Calculated properties

Compound & Symmetry & Case & Functional & Remark & Result & measured \\
\hline
Y$_{3}$AlS$_{6}$ & #36 & (131) face & r²SCAN+rVV10 & - & surface energy 0.8 J/m2 & - \\
MgAg$_{2}$ZnGa & #156 & - & DFT-r2SCAN & - & colour CIELAB (L*) 82; colour CIELAB (a*) -1; colour CIELAB (b*) -7; colour CIELAB (C*) 7 & - \\
RbNaRuO$_{4}$ & #188 & - & DFT-r2SCAN & - & largest atomic moment 0.77 μB; magnetisation 0.00 T; lead of parallel spins over the best other order -146.2 meV per magnetic atom & - \\
amorphous O-Al-Mg (28.6 at.% Al and 14.3 at.% Mg, balance O) & - & C$_\text{i}$, mean across sites & DFT-HSE06 & this method failed its lab check; a learned potential made the glass & transition level above valence band (0/-1) 3.49 eV; transition level below conduction band (0/-1) 1.68 eV; transition level above valence band (-1/-2) 4.37 eV; transition level below conduction band (-1/-2) 0.81 eV; transition level above valence band (-2/-3) 4.21 eV; transition level below conduction band (-2/-3) 0.96 eV & - \\
Ca$_{3}$TeS$_{2}$ & #164 & holes & r²SCAN+SOC & - & Seebeck coefficient at 300 K (doping 1e+18 per cm³) 447 μV/K; Seebeck coefficient at 300 K (doping 1e+19 per cm³) 255 μV/K; Seebeck coefficient at 300 K (doping 1e+20 per cm³) 92 μV/K; Seebeck coefficient at 300 K (doping 1e+21 per cm³) 20 μV/K & - \\
Li$_{8}$N$_{2}$Se & #109 & Va$_\text{Li}$, Wyckoff position 4a (0, 0, 0.42) & DFT-HSE06 & further charges may be stable & transition level above valence band (0/-1) 0.58 eV; transition level below conduction band (0/-1) 2.42 eV & - \\
V5Si3 & I4/mcm & (110) surface, ending in 2 Si over 2 V and, on the other side, ending in 2 V over Si & DFT-r2SCAN & - & mean surface energy 2.77 J/m²; mean tensile surface stress averaged over directions 2.8 N/m & - \\
pyrite-type PdAs$_{2}$ & - & - & r²SCAN+SOC & The undoped crystal's own electrons and holes change the coefficient by 10 μV/K or more up to 10²¹ per cm³ at 300 K, up to 10²¹ at 600 K and up to 10²¹ at 900 K, and the second set's often at heavier doping and lower temperature too. Those values hang on the overlap, and on giving electrons and holes the same relaxation time. r2SCAN can close a real gap. HSE06 gives these bands no gap & undoped Seebeck coefficient (300 K) 12 μV/K; undoped Seebeck coefficient (600 K) 21 μV/K; undoped Seebeck coefficient (900 K) 25 μV/K & - \\
Ca$_{2}$Pt$_{3}$AuSn$_{4}$ & #115 & - & DFT-r2SCAN & - & colour CIELAB (L*) 83; colour CIELAB (a*) -4; colour CIELAB (b*) 12; colour CIELAB (C*) 13 & - \\
NiAs-type BaO & #194 & +2.4% axial strain in the [1$\bar{1}$00] direction & SG4 & - & lowest optical phonon at the zone centre (negative if imaginary) 79.03 cm⁻¹; mean electronic relative permittivity 4.675; long-wavelength refractive index (mean over directions) 2.162 & unstrained BaO (rock-salt, Fm-3m): electronic permittivity 3.8, refractive index 1.98 (at 589 nm) \\
Nb$_{4}$WIr$_{5}$ & #123 & - & DFT-r2SCAN & - & formation energy -0.5 eV/atom & - \\
LaIr$_{2}$Si$_{2}$N & #139 & - & DFT-r2SCAN & - & electrons per atom (filled shells, La 5d) 1.8; band centre from the Fermi level (filled shells, La 5d) -3.16 eV; electrons per atom (filled shells, La 4f) 0.2; band centre from the Fermi level (filled shells, La 4f) -2.23 eV; electrons per atom (filled shells, Ir 5d) 8.1; band centre from the Fermi level (filled shells, Ir 5d) -3.66 eV & - \\
Nb3CN2 & R32 & neutral Nb vacancy (site 1 of 2), 48-atom cell, from the pure elements & DFT-HSE06 & doubtful: it includes the strain energy of another functional's geometry & formation energy 3.9 eV & - \\
IrCr$_{2}$SbO$_{8}$ & #65 & -0.75% axial strain in the [001] direction & DFT-PBEsol & - & magnetic moment 0.3 μB/atom & - \\
beta-MoB & Cmcm & -0.8% biaxial strain in the (001) plane & MACE-MPA-0 (machine-learned potential) & without LO-TO splitting & highest zone-center phonon 669 cm-1 & - \\
Na$_{2}$TlAg$_{3}$Br$_{6}$ & #12 & - & r²SCAN+rVV10 & - & field gradient Vzz (Na) -0.122 ×10²¹ V/m²; field gradient's asymmetry (Na) 0.94; quadrupole coupling size (Na) 0.306 MHz; highest NQR line (Na) 0.174 MHz; field gradient Vzz (Tl) 2.98 ×10²¹ V/m²; field gradient's asymmetry (Tl) 0.29 & - \\
IrSF & #156 & - & DFT-r2SCAN & - & powder d 39.0 pm/V; largest d with pump and harmonic polarised alike 57.8 pm/V; Miller ratio 0.088 pm/V & - \\
MgCdTe$_{2}$ & #38 & temp. 300 K & r²SCAN+rVV10 & - & lattice thermal conductivity (a) 4.0 W/(m K); lattice thermal conductivity (b) 1.5 W/(m K); lattice thermal conductivity (c) 1.5 W/(m K) & - \\
C$_{6}$H$_{10}$CoN$_{2}$O$_{8}$ & #15 & - & r²SCAN+U+rVV10 & - & electron effective mass 3.20 m_e & - \\
Cu$_{2}$ZnGeSe$_{4}$ & #31 & ε$_{biax}$ = +1.6% in the (100) plane & vdW-DF2 & - & volume 26 Å³/atom & unstrained Cu2ZnGeSe4 (I-42m): volume 21.73 Å³/atom (diffraction) \\
NaAlOSe & #26 & - & DFT-r2SCAN & - & electron mass (along a) 0.27 m_e; electron mass (along b) 0.32 m_e; electron mass (along c) 0.35 m_e & - \\
α-As2Te3 & C2/m & - & DFT-PBE & - & volume 31 Å³/atom & volume 28.47 Å³/atom (diffraction) \\
monoclinic ZrO$_{2}$ & - & Cl$_\text{O}$-N$_\text{O}$ pair & DFT-r2SCAN & the host may rearrange around Cl_O–N_O(+2) & metastable transition level above valence band (+2/+1) 1.31 eV & - \\
Tl2HgPuCl6 & R3 & - & r²SCAN+U & - & magnetic moment 0.4 μB/atom & - \\
Cu2MnBr4 & I-42m & - & r²SCAN+U+rVV10 shifted to the HSE06 gap & - & onset of direct absorption at 1 per μm 3.00 eV; calculated onset above band gap 0.12 eV; onset of direct absorption at 10 per μm 4.14 eV; direct absorption at 589 nm 0.00 per μm; efficiency of an ideal solar cell 0.5 μm thick by direct absorption 4.4 % & - \\
Ca$_{2}$Rh$_{5}$Ga$_{4}$ & #69 & - & DFT-r2SCAN & - & colour CIELAB (L*) 78; colour CIELAB (a*) 0.00; colour CIELAB (b*) 5; colour CIELAB (C*) 5 & - \\
Sr$_{3}$Lu$_{2}$Ag$_{2}$O$_{5}$Se$_{2}$ & #139 & - & DFT-r2SCAN & - & lowest optical phonon at the zone centre (negative if imaginary) -87.57 cm⁻¹; mean electronic relative permittivity 5.178; long-wavelength refractive index (mean over directions) 2.276 & - \\
Cu$_{5}$AgZn$_{6}$ & #65 & - & DFT-r2SCAN & - & resistivity times mean free path along worst axis 8.66 ×10⁻¹⁶ Ω m² & - \\
NbNi$_{5}$Cu$_{2}$ & #139 & - & DFT-r2SCAN & - & mean Bader basin volume (Nb) 12.0 Å³; mean Bader basin volume (Ni) 11.5 Å³; mean Bader basin volume (Cu) 11.1 Å³ & - \\
Ti$_{4}$NbIr$_{3}$ & #47 & - & DFT-r2SCAN & - & mean Bader basin volume (Ti) 9.5 Å³; mean Bader basin volume (Nb) 17.9 Å³; mean Bader basin volume (Ir) 22.0 Å³ & - \\
orthorhombic ordered PbS$_{0.25}$Se$_{0.25}$Te$_{0.5}$ & Fmmm & - & DFT-r2SCAN & - & hole mass (harmonic mean over directions) 0.121 m_e; energy relative to the Pmmm order -32.51 meV/atom & - \\
NiBrCl & Pmn21 & - & DFT-HSE06 & - & calculated band gap 3.6 eV & - \\